Computed values

Q: What does r2SCAN give for Ir3Sc2Si4 (Cmce)?
A: The unscreened Drude ħω_p is 3.36 eV, the lowest principal unscreened plasma frequency is 2.98 eV, the position of the lowest plasmon resonance is 20.18 eV, the fraction of incident sunlight absorbed by an opaque specimen is 47 %, the daylight transmittance of a 10 nm film is 30 % and the width of the energy range where the principal components of Re ε differ in sign is 0.00 eV.

Task: estimate the r2SCAN result for TlK4F5 (I4/m).
Answer: ΔE(VB1–VB2) 1.94 eV

Task: estimate the r2SCAN with HSE06's shift result for amorphous Hf55Y33Mg12 oxide (remark: a learned potential made the glass).
Answer: calculated Tauc gap energy ET 5.490 eV and RI at 633 nm 2.022

Q: What does r2SCAN+rVV10 give for C13H14Br2 (P-1)?
A: The bulk modulus K is 9 GPa.

Task: estimate the PBEsol result for ordered In0.375Ga0.625As (R3m).
Answer: wavenumber of the lowest-lying optical phonon at the Brillouin zone centre (negative if imaginary) 25.86 cm-1, average lattice thermal conductivity at 300 K 13.74 W/(m K), 300 K lattice thermal conductivity (LTC) transverse to the c axis 15.03 W/(m K), κL,c(300 K) 11.17 W/(m K) and orientation-averaged phonon thermal conductivity at 300 K for isotopically pure material 13.84 W/(m K)

Q: What does r2SCAN give for GaAlO3 (R32)?
A: The directionally averaged linear thermal expansion coefficient αL at 100 K is 1.6 ×10⁻⁶ K⁻¹, the directionally averaged linear thermal expansion coefficient αL at 200 K is 4.5 ×10⁻⁶ K⁻¹, the directionally averaged linear thermal expansion coefficient αL at 300 K is 6.3 ×10⁻⁶ K⁻¹, the directionally averaged linear thermal expansion coefficient αL at 400 K is 7.3 ×10⁻⁶ K⁻¹, the directionally averaged linear thermal expansion coefficient αL at 500 K is 7.9 ×10⁻⁶ K⁻¹ and the directionally averaged linear thermal expansion coefficient αL at 700 K is 8.5 ×10⁻⁶ K⁻¹.

Q: What does r2SCAN with spin–orbit coupling give for electron carriers in Sc2BaF8 (C2/m) (remark: The electrons are so heavy that they may hop rather than move in bands, which the calculation assumes)?
A: The S (900 K, doping 1e+18 cm⁻³) is -850 μV K⁻¹, the S (900 K, doping 1e+19 cm⁻³) is -651 μV K⁻¹, the S (900 K, doping 1e+20 cm⁻³) is -453 μV K⁻¹ and the S (900 K, doping 1e+21 cm⁻³) is -254 μV K⁻¹.

Q: What does r2SCAN+rVV10 give for Sc2Mg2Se5 (P-3m1)?
A: The calculated density is 4.27 g/cc, the formation energy with respect to competing phases is 152 meV/atom and the cohesive energy is 4.44 eV atom⁻¹.

Q: What does r2SCAN give for Al4CuIrBa2 (Amm2)?
A: The cell parameter a is 7.300 angstrom, the cell length b is 4.234 angstrom, the c is 12.35 angstrom, the calculated density is 5.554 g/cc, the average nearest-neighbour interatomic distance is 2.704 angstrom and the minimum first-shell coordination distance d_min of Ir is 2.533 angstrom.

Q: What does an independent-particle absorption spectrum (r2SCAN, shifted to HSE06's gap) give for Li2O (Fm-3m) (gap: HSE06, wavelength: 355, thickness: 500)?
A: The calculated absorption onset offset E_onset − Eg is 0.51 eV, the real part of the complex refractive index at 355 nm is 1.66 and the birefringence value (Δn) at λ = 355 nm is 0.000.
In experiments on it, the refractive index is 1.644 (at 589 nm, handbook value).

Q: What does r2SCAN give for GaPt6Mg5 (Immm)?
A: The C11 is 230 GPa, the C12 is 116 GPa, the C13 is 111 GPa, the C22 is 195 GPa, the C23 is 115 GPa and the C33 is 231 GPa.

Task: estimate the r2SCAN with spin–orbit coupling result for Li2B2Se5 (C2/c).
Answer: Seebeck coefficient S (undoped, DOS scattering, 900 K) -652 μV K⁻¹

Task: estimate the r2SCAN result for AlInB2P4 (P3m1) (-4.5% biaxial strain parallel to (0001), zero out-of-plane strain).
Answer: average nearest-neighbour interatomic distance 2.090 angstrom, minimum first-shell coordination distance d_min of B 1.936 angstrom and maximum first-shell bond length around boron 2.065 angstrom

Q: What does HSE06 give for a native In interstitial in In6TeO12 (R-3) (remark: further charges may be stable)?
A: The triple donor level (3+/2+) above Ev is 2.75 eV, the triple donor level (3+/2+) below Ec is 0.12 eV, the double donor level (2+/1+) above Ev is 2.81 eV, the double donor level (2+/1+) below Ec is 0.06 eV, the donor level (1+/0) above Ev is 2.86 eV and the donor level (1+/0) below Ec is 0.01 eV.

Q: What does r2SCAN give for a random alloy of Gd0.25Y0.75VO4 (I41/amd)?
A: The mean nearest-neighbor Gd–O bond distance is 2.40 angstrom and the mean nearest-neighbor Y–O bond distance is 2.37 angstrom.

Q: What does TM give for VTi2WC4 (R3m)?
A: The mean density of states in a window of roughly ±0.2 eV centred on EF is 0.419 states/eV per atom.

Task: estimate the r2SCAN+DMFT at 600 K with a fixed double counting result for L21 AlMnNi2.
Answer: light transmittance τv (metal film, thickness 10 nm, DMFT) 22 %, calculated paramagnetic-state gap in the dynamical mean-field theory calculation of optical properties 0.0 eV, conductivity spectral weight from 0 to 0.5 eV in DMFT, normalised to its band-theory value 98 %, optical absorption coefficient α at λ = 5000 nm (DMFT) 34.1 per μm, DMFT reflectance at 5000 nm 88 % and α_sol (flat surface, DMFT) 38.6 %

Task: estimate the r2SCAN result for GaRh2LaGe (I4mm).
Answer: reflectivity (450 nm) 49 %, reflectivity (550 nm) 43 %, reflectivity (633 nm) 48 % and reflectivity (650 nm) 49 %

Task: estimate the r2SCAN result for VPdS2 (R3m).
Answer: average QTAIM atomic volume of Pd 17.7 Å³, average QTAIM atomic volume of V 9.2 Å³ and average QTAIM atomic volume of S 17.9 Å³

Q: What does r2SCAN give for Ga3Zn4Sr (P4/mmm)?
A: The Vzz(Sr) is 2.58 ×10²¹ V/m², the strontium electric field gradient (EFG) asymmetry parameter is 0.00, the unsigned quadrupole coupling constant (QCC) of Sr is 19.0 MHz, the frequency of the uppermost Sr NQR line is 3.17 MHz, the Vzz(Zn) is -1.62 ×10²¹ V/m² and the zinc electric field gradient (EFG) asymmetry parameter is 0.45.

Task: estimate the r2SCAN with spin–orbit coupling result for SnFe7N2 (P4/mmm).
Answer: spin-only saturation magnetization μ₀M_s 1.81 T

Q: What does r2SCAN give for Tm5B2O6F9 (C2/c) (remark: 4f levels left out)?
A: The energy above hull (E_hull) is 17 meV/atom and the calculated density is 7.87 g/cc.

Task: estimate the r2SCAN+rVV10 result for AlInAs2(001) [zincblende (100)]/MgGeAs2(001) (remark: not checked against measurements).
Answer: valence band offset ΔEv (positive if lower in MgGeAs2) -0.04 eV and conduction band offset ΔEc (positive if lower in MgGeAs2) -0.12 eV

Task: estimate the r2SCAN+rVV10 result for a neutral interstitial C atom in Co3Rh (P63/mmc) (simulation box of 24 atoms) (remark: doubtful).
Answer: total spin moment per cell 37.96 μB